compound, space group, case, functional, remark, result, expt.
Bi1 In1 S5 Sr2, No. 36, -, r2SCAN and r2SCAN+rVV10, -, static dielectric constant 24.2, -
CdPb4Te5, I4/mmm, -, HSE06, -, calculated smallest direct gap 1.335 eV, -
gallium(II) sulfide (GaS), No. 166, -, r2SCAN+rVV10, -, shear modulus 22.8 GPa; Young's modulus 56.5 GPa; Poisson ratio 0.24; density 3.91 g/cm³; hydrostatic bulk modulus 29.7 GPa; universal anisotropy index 3.2, "GaS (P63/mmc): bulk modulus = 37 GPa; GaS (hexagonal (lamellar), P63/mmc): density = 3.86 g/cm³"
Hg5 Se4 Te1, No. 160, +1.5% biaxial strain parallel to (0001), PET-MAD-S 1.6 (machine-learned potential), -, "energy relative to the unstrained cell 3.221 meV/atom; mean in-plane stress, positive in tension 1.118 GPa", -
CrB-type YSi, Cmcm, -, LDA, -, volume 20.6 Å³ per atom, -
K3VMo3O13·2H2O, No. 12, -, r2SCAN, -, bulk modulus 31 GPa, -
MgPd3Au, C2/c, -, the RPA on the bulk modulus (on r2SCAN's orbitals), -, bulk modulus by the RPA 152 GPa, -
Ca3 Ga3 Ni1 Si2, No. 189, -, r2SCAN, -, formation energy -0.48 eV per atom, -
Pt5 Sn1, No. 12, -, r2SCAN, -, "electrons per atom (filled shells, Pt 5d) 9.0; band centre from the Fermi level (filled shells, Pt 5d) -3.29 eV; electrons per atom (filled shells, Sn 5s) 1.3; band centre from the Fermi level (filled shells, Sn 5s) -8.79 eV; electrons per atom (filled shells, Sn 5p) 2.6; band centre from the Fermi level (filled shells, Sn 5p) -5.20 eV", -
SrAuScSe3, P21/m, -, r2SCAN+SOC, "The undoped crystal's own electrons and holes change the coefficient by 10 μV/K or more up to 10¹⁹ per cm³ at 300 K, up to 10²⁰ at 600 K and up to 10²⁰ at 900 K, and the second set's often at heavier doping and lower temperature too. Those values, of which some even have their sign reversed, hang on the gap, and on giving electrons and holes the same relaxation time. r2SCAN usually makes a gap too narrow. HSE06 gives these bands a gap of 0.50 eV", undoped Seebeck coefficient with scattering by density of states (300 K) -59 μV/K; undoped Seebeck coefficient with scattering by density of states (600 K) -38 μV/K; undoped Seebeck coefficient with scattering by density of states (900 K) -44 μV/K, -
Cr1 Li1 Te2, No. 164, 120° spiral spin structure, PBEsol, -, largest spin moment on one atom 3.021 μB; energy relative to the parallel start -2.428 meV per Cr atom, "Cr1 Li1 Te2 (P-3m1): ordered moment = 3.09 μB (for Cr, 1.8 K, neutron powder diffraction)"
Sb1 Se4 Si1, No. 12, -, r2SCAN+rVV10, -, calculated least direct gap 0.33 eV, -